Calculated properties

Formula; Space group; System; measured; Functional; Remark; Calculated electronic band gap [eV]
KTl2F7; Cmmm; -; -; PBE0; -; 4.66
Ag2F4Ni; Pbam, orthorhombic; -; -; HSE06; -; 2.69
CdNa2S3SeSi; Cm, monoclinic; -; -; AM05; -; 2.27
ScHf3Te8; R-3m; -; -; r2SCAN+rVV10; -; 0.00
In7Li; Fm-3m, cubic; -; -; PBEsol; -; 0.00
GeNiO3; R-3, rhombohedral; R-3 configuration, 62% heteroatomic pairs; -; HSE06; not the ground state; 1.66
Bi12SnO20; I23; -; band gap 2.86 eV (powder, 295 K, diffuse reflectance); HSE06; -; 3.51
Ca3P4Si2; P21/c, monoclinic; -; -; r2SCAN; -; 1.14
Ag2HgS3SeSn; Cm, monoclinic; under uniaxial strain of +2% in the [010] direction, other dimensions fixed; -; PBE0-1/3; -; 1.98
Cd3O4Zn; Pmn21, orthorhombic; -; Cd3O4Zn (alloy, Fm-3m): optical gap 2.8 eV; r2SCAN; -; 0.27
CdP15; P-1, triclinic; -; -; HSE06; -; 0.00
Sr3AgBiO6; R-3c; -; -; r2SCAN; -; 1.56
MgPt(BO3)2; R-3; -; -; HSE06; -; 4.12
rock-salt InAs; Fm-3m; +1% biaxial strain in the (001) plane; unstrained InAs (zinc blende, F-43m): band gap 0.36 eV; r2SCAN+SOC; -; 0.00
HgS2Zn; -; (100)-oriented slab, roughly 10 angstroms thick, using the ordered phase's crystallographic axes; -; HSE06; -; 2.31
Au2Rb2SeTe; Amm2, orthorhombic; -; -; HSE06; -; 2.52